Calculated properties

Crystal; Space group; System; Method; Mean atomic volume [Å³/atom]; observed
ordered Mg0.5Zn0.5O; #166; [1-100] axis strained uniaxially by +1.6%; rigid-ion Morse (force field); 9.4; -
KTaO3 (potassium tantalum oxide); #221; [001] axis strained uniaxially by -4.5%; GGA-PBEsol; 12.3; unstrained KTaO3 (Pm-3m): volume = 12.69 Å³/atom (298 K, diffraction)
WTa2CN2; #6; -; r²SCAN; 11.3; -
Pd3BrCl5; P-1; -; r2SCAN+rVV10; 23.6; -
K (elemental potassium); #229; -; r²SCAN; 76.6; volume = 75.62 Å³/atom (diffraction)
VTi3Si8 (vanadium titanium silicide); #25; -; RPBE; 14.3; -
NH4Li2Be2F7; #62; -; r2SCAN+rVV10; 8.9; volume = 9.55 Å³/atom (diffraction)
intermetallic IrAu2Zn3; #38; -; r²SCAN; 15.0; -
K2PbNi2(CN)4; Fmm2; no spin; r²SCAN; 17.7; -
AlReO4; C2/m; -; r²SCAN; 9.7; -
Co3Zn; P63/mmc; -; r²SCAN; 11.4; -
L11 NiCu; R-3m; -; LDA; 10.4; -
hcp elemental magnesium; #194; external pressure of 0.5 GPa; LAK; 22.0; Mg (P63/mmc) at ambient pressure: volume = 23.79 Å³/atom (diffraction)
Rb2Te; Pbcm; -; r²SCAN; 50.4; -
CrMnPdPt; P4mm; -; r²SCAN; 14.5; -
TlBiCl6 (thallium bismuth chloride); #12; -; vdW-DF3-opt2; 28.3; -
huntite-type gadolinium ferroborate; -; -; r2SCAN+U; 10.1; volume = 9.87 Å³/atom (297 K, diffraction)
Ba3AsI3; #47; -; r²SCAN; 46.8; -
RbGeI3; Pna21; -; r2SCAN+rVV10; 40.6; RbGeI3 (Pm-3m): volume = 43.07 Å³/atom (diffraction)
Ti5CN7; #123; -; r²SCAN; 10.2; -
TiSCl; #119; -; r²SCAN; 20.9; -
Si5B2Se; #121; -; GGA-PBE; 16.5; -
AlInNSb; #160; -; GGA-PBEsol; 21.3; -
Al3P2As; Imm2; -; LDA; 20.7; -